At the HSE06 hybrid DFT level, KAgAlF6 (C2) shows a calculated lowest direct bandgap of 2.66 eV.
According to r2SCAN+rVV10, CsPdH3 (Immm) has a calculated lowest direct bandgap of 2.10 eV.
According to HSE06 hybrid DFT, BaHfSi2O7 (C2) has a calculated lowest direct bandgap of 6.73 eV, a calculated band gap with SOC of 6.64 eV and a calculated Eg^dir (with SOC) of 6.73 eV.
According to HSE06 hybrid DFT, TlScTe2 (R-3m) has a calculated lowest direct bandgap of 1.09 eV, a calculated band gap with SOC of 0.35 eV and a calculated Eg^dir (with SOC) of 0.92 eV.
At the HSE06 hybrid DFT level, C19H16BrNO (P2_1) shows a calculated lowest direct bandgap of 2.90 eV and a calculated band gap with SOC of 2.86 eV.
According to HSE06 hybrid DFT, tin monosulfide (P-1) has a calculated lowest direct bandgap of 1.55 eV, a calculated band gap with SOC of 1.00 eV and a calculated Eg^dir (with SOC) of 1.52 eV. In experiments on SnS (Pnma), the smallest direct gap is 1.23 eV (20 K, photoreflectance) and the band gap is 1.09 eV (300 K, indirect).
According to HSE06 hybrid DFT, CaSmGa3O7 (Cmm2) (remark: 4f levels left out) has a calculated lowest direct bandgap of 4.95 eV.
At the HSE06 hybrid DFT level, O3-type NaCrS2 (R-3m) shows a calculated lowest direct bandgap of 2.83 eV.
At the r2SCAN+rVV10 level, Pb2InNpBr8 (P2/m) shows a calculated lowest direct bandgap of 1.81 eV.
At the HSE06 hybrid DFT level, Ba3AlSe4Cl (Pnma) shows a calculated lowest direct bandgap of 3.91 eV and a calculated band gap with SOC of 3.77 eV.
At the HSE06 hybrid DFT level, Sr6Nb2O11 (P1) shows a calculated lowest direct bandgap of 5.19 eV, a density of 5.05 g cm⁻³ and a decomposition energy (negative if stable) of 0 meV per atom.
At the GW (G0W0@r2SCAN) level, ordered GaAs0.75P0.25 (P-43m) shows a calculated lowest direct bandgap of 1.79 eV, a quasiparticle renormalization factor Z at the VBM of 0.78, a QP weight at the CBM of 0.79, a calculated band gap with SOC of 1.70 eV and a calculated Eg^dir (with SOC) of 1.70 eV. Measurements on GaAs0.75P0.25 (alloy, F-43m) find a band gap of 1.72 eV (film, photoluminescence).
According to r2SCAN meta-GGA, Sr2SnSe5 (P2_12_12) has a calculated lowest direct bandgap of 1.36 eV.
According to HSE06 hybrid DFT, Ca5VO6 (C2/m) has a calculated lowest direct bandgap of 3.25 eV.
At the HSE06 hybrid DFT level, cadmium diphosphide (Pna2_1) shows a calculated lowest direct bandgap of 2.46 eV and a calculated band gap with SOC of 2.10 eV. When CdP2 (P43212) is measured, the band gap is 2.02 eV (single crystal, 293 K). When CdP2 (phase not stated) is measured, the band gap is 1.93 eV (approximate).
According to HSE06 hybrid DFT, Sr2CdReO6 (C2/m) has a calculated lowest direct bandgap of 1.48 eV.